DFT results

Ruddlesden-Popper SnBa2O4 (space group I4/mmm), at 3 GPa by CHGNet 0.3.0 (machine-learned potential) => atomic volume 17 Å³/atom [measured: SnBa2O4 (I4/mmm) at ambient pressure: volume = 16.17 Å³/atom (diffraction)]